{"compound": "HfGeTe4", "space_group": "Cmc21, #36", "method": "derived from a calculation of effective masses (r²SCAN on HSE06+D3's structure, without spin-orbit coupling)", "mean hole mass within the layers in r2SCAN [mₑ]": 0.46}
{"compound": "RbB3O5", "space_group": "Fdd2, #43", "method": "GGA-PBE", "theoretical least direct gap [eV]": 4.64}
{"compound": "strontium cadmium antimonide SrCd2Sb2", "space_group": "P-3m1, #164", "method": "GGA-PBEsol", "volume [Å³/atom]": 29.6, "observed": "volume 30.04 Å³/atom (diffraction)"}
{"compound": "platinum silicide Pt2Si", "space_group": "I4/mmm, #139", "method": "PET-OMAD-S (machine-learned potential)", "remark": "doubtful", "energy of formation [eV/atom]": -0.75, "observed": "formation enthalpy -190 kJ/mol (298.15 K, calorimetry)"}